According to r2SCAN with HSE06 band edges, the point defect Ag_Zn in triclinic AgZn₃GaS₅ (silver zinc gallium sulfide) (P1) (1a site (0.01, 0.79, 0.41), most favorable growth conditions for the defect) (remark: further charges may be stable) has a formation energy in the 0 charge state with the Fermi level at the valence band maximum of 0.76 eV and a formation energy in the -1 charge state with the Fermi level at the valence band maximum of 1.43 eV.
At the r2SCAN level, monoclinic SrP₂TeO₈ (P2₁/c) shows an energy above hull (E_hull) of 0.0 meV per atom, an E_coh per atom of 5.14 eV per atom, a ρ of 4.23 g/cm³ and a heat of formation with spin-orbit effects included of -2.340 eV per atom.
At the r2SCAN+rVV10 level, Sr4GeTeBr2 (P2/m) shows a Bader partial charge averaged over Sr sites of 1.43 e, a Bader partial charge averaged over Ge sites of -2.37 e, a Bader partial charge averaged over Te sites of -1.50 e and a Bader partial charge averaged over Br sites of -0.92 e.
According to r2SCAN, the (001) surface of NiBi2 (C2/m) (ending in Bi over Bi and Ni) has a surface energy of 0.22 J/m2.
At the r2SCAN+U level, trigonal KPu₂I₆ (potassium plutonium iodide) (P3̄1m) shows an avg. Bader vol. (K) of 24.4 Å³, an avg. Bader vol. (Pu) of 24.6 Å³ and an avg. Bader vol. (I) of 57.6 Å³.
At the r2SCAN+rVV10 level, tetragonal La₅BiS₄ (lanthanum bismuth sulfide) (I4/mmm) shows a La 5d contribution to N(E_F) in states per eV per La atom of 0.68, a La 4f contribution to N(E_F) in states per eV per La atom of 0.17, a Bi 6s contribution to N(E_F) in states per eV per Bi atom of 0.002, a Bi 6p contribution to N(E_F) in states per eV per Bi atom of 0.090 and a S 3p contribution to N(E_F) in states per eV per S atom of 0.060.
According to HSE06+D3, γ-CuI (F-43m) has a formation energy of -0.27 eV per atom. Experiment gives it a formation enthalpy of -16.9 kcal/mol (from solid iodine).
At the r2SCAN level, tetragonal Sc-Tc-Tl compound Sc₄TcTl₃ (P4/mmm) shows a volume of 21.4 Å³/atom.
At the r2SCAN+rVV10 with HSE06 band edges level, Si vacancy in Al2SiTe (I-42d) (in the growth that favours it most) (remark: further charges may be stable) shows a formation energy (E_F = E_g/2) of 2.51 eV.
According to r2SCAN, triclinic BaAl₂P₄O₁₄ (P1̄) has a high-frequency dielectric constant of 2.53, an ionic dielectric constant ε_ion of 4.07, an index of refraction of 1.59, an optical anisotropy Δn of 0.032, a sub-bandgap reflectance of 0.052 and an electronic polarisability of 21.5 Å³ per formula unit.
According to r2SCAN, the (100) facet of monoclinic AgBO₂ (C2/c) (8.7 Å thick) has a surface energy of 0.76 J/m2.
According to r2SCAN, rhombohedral Al₈C₃N₄ (R3̄m) has an rms vibrational amplitude of aluminum along a single axis at T = 298 K of 0.061 Å, an rms vibrational amplitude of carbon along a single axis at T = 298 K of 0.061 Å and an rms vibrational amplitude of nitrogen along a single axis at T = 298 K of 0.061 Å.
At the HSE06 with spin–orbit coupling level, electrons as charge carriers in rhombohedral Mg₂P₂Se₆ (R3̄) shows a thermopower at 900 K for a doping level of 1e+18 cm⁻³ of -708 μV/K, a thermopower at 900 K for a doping level of 1e+19 cm⁻³ of -510 μV/K, a thermopower at 900 K for a doping level of 1e+20 cm⁻³ of -313 μV/K and a thermopower at 900 K for a doping level of 1e+21 cm⁻³ of -136 μV/K.
At the r2SCAN+rVV10 level, RbBeCrTe3 (Cmcm) shows a degree of transport spin polarisation of 83 %.
According to r2SCAN+rVV10, hexagonal PrLaH₂Cl₄ (P6̄m2) has an E(VB) − E(VB−1) of 0.18 eV.
At the r2SCAN level, cassiterite (SnO₂) shows an isotropic modulus of rigidity of 98.2 GPa, an effective isotropic Young modulus Y of 254 GPa, a C11 of 252 GPa, a C12 of 173 GPa, a C13 of 151 GPa and a C33 of 437 GPa. In experiments on SnO2 (P42/mnm), the shear modulus is 101 GPa (single crystal, Voigt-Reuss-Hill average of ultrasonic elastic constants), the Young's modulus is 263 GPa (298 K), the C11 is 261.7 GPa (cassiterite (rutile structure), 298 K), the C12 is 177.2 GPa (cassiterite (rutile structure), 298 K), the C13 is 155.5 GPa (cassiterite (rutile structure), 298 K) and the C33 is 449.6 GPa (cassiterite (rutile structure), 298 K).
According to HSE06, a nearest-neighbor La_Al–Si_Al pair in corundum (Al₂O₃) (remark: some electrons of La_Al–Si_Al(-3) may be the host's own; some electrons of Si_Al(-3) may be the host's own) has an E_bind (positive if bound) for n-type limit, E_F = E_c of 1.15 eV.
At the r2SCAN level, tetragonal FeRh₄Zn₂Ge (iron rhodium zinc germanide) (P4/mmm) shows a Ge 4s electron count per atom (filled states) of 1.4, a Ge 4s-band center vs. E_F (occupied states) of -10.01 eV, a Ge 4p electron count per atom (filled states) of 2.9 and a Ge 4p-band center vs. E_F (occupied states) of -4.85 eV.
According to r2SCAN, a neutral Cr vacancy in murchisite (Cr5S6) (P-31c) (site 2a at 0 0 0.25, Cr-rich) has a formation energy before geometry optimization of 0.54 eV and a net moment change of -4.3 μ_B.
At the r2SCAN level, tetragonal La-Pd-Sn compound LaPd₂Sn₂ (I4/mmm) shows an imaginary part of the interband dielectric function at 3 eV of 9.0 and an imaginary part of the interband dielectric function at 5 eV of 9.1.
According to r2SCAN, kyanite (Al₂SiO₅) has an avg. Bader vol. (Al) of 3.2 Å³, an avg. Bader vol. (Si) of 2.8 Å³ and an avg. Bader vol. (O) of 12.9 Å³.
According to r2SCAN+rVV10, melt-quenched amorphous Hf₀.₆₂Sr₀.₂₃Lu₀.₁₅O₁.₆₉₅ (remark: a learned potential made the glass) has a mass density of 8.234 g/cm³, a Young modulus of 123.092 GPa, an avg. CN of cations of 6.332, an avg. bond length of 2.249 Å and a formation energy per atom of -3.668 eV per atom.
According to r2SCAN, wurtzite CdTe (P6₃mc) (remark: without LO-TO splitting) has a highest phonon wavenumber at q = 0 (without LO–TO splitting) of 142 1/cm. In the lab, CdTe (F-43m) shows a highest zone-centre phonon of 141 cm⁻¹ (Raman scattering).
According to HSE06, tetragonal Ca-La-Ga compound CaLa₂Ga₃ (P4/mmm) has a density of electronic states g(E) within roughly 0.2 eV on either side of the Fermi level of 0.574 states/eV per atom, a Voigt–Reuss–Hill shear modulus of 29.49 GPa, a Young's modulus (Voigt–Reuss–Hill average) of 73.41 GPa, a C11 of 70.70 GPa, a C12 of 32.74 GPa and a C13 of 37.77 GPa.